According to lab measurements, NaUF6 (NaTaF6 type, face-centred cubic, Fm-3m, Z = 4) has a unit cell volume of 637.8 Å³.

According to lab measurements, PrSn3 (L1_2, Pm-3m, Z = 1) has a unit cell volume of 103.8 Å³.

In the laboratory, YbIn5Rh (P4/mmm, Z = 1, diffraction) shows a unit cell volume of 157.1 Å³.

According to lab measurements, KAl3(SO4)2(OH)6 (alunite, R-3m, hexagonal axes, 78 atoms per cell) has a unit cell volume of 727.9 Å³.

In the laboratory, Au2Se2O7 (Pba2, Z = 2, diffraction) shows a unit cell volume of 312 Å³.

In the laboratory, Yb3Fe5O12 (garnet, Ia-3d, 160 atoms per cell, X-ray diffraction) shows a unit cell volume of 1862 Å³.

In the laboratory, NiSe (sederholmite (β), P63/mmc, Z = 2, Ni deficient) shows a unit cell volume of 60.14 Å³.

According to lab measurements, SrVZnP2O9 (Pbca, 112 atoms per cell, diffraction) has a unit cell volume of 1431 Å³.

According to lab measurements, Y6WO12 (R-3, hexagonal axes, Z = 3, powder X-ray diffraction) has a unit cell volume of 767.5 Å³.

In the laboratory, RbCl (Fm-3m, Z = 4) shows a unit cell volume of 279.7 Å³.

According to lab measurements, CoSi (B20 cubic, P213, 8 atoms per cell, 300 K, powder XRD) has a unit cell volume of 87.82 Å³.

In the laboratory, Be (P63/mmc, 2 atoms per cell, 347 K, diffraction) shows a unit cell volume of 16.24 Å³.

According to lab measurements, Al4SiC4 (8H, P63mc, Z = 2, X-ray diffraction) has a unit cell volume of 201.6 Å³.

According to lab measurements, CsMgCl3 (hexagonal, CsNiCl3 type, P63/mmc, 10 atoms per cell, single crystal, X-ray diffraction) has a unit cell volume of 283.1 Å³.

According to lab measurements, RbTmO2 (R-3m, hexagonal axes, 12 atoms per cell, diffraction) has a unit cell volume of 198.8 Å³.

According to lab measurements, BH3Pb7C3O16 (P63mc, Z = 2, 298 K, diffraction) has a unit cell volume of 852.8 Å³.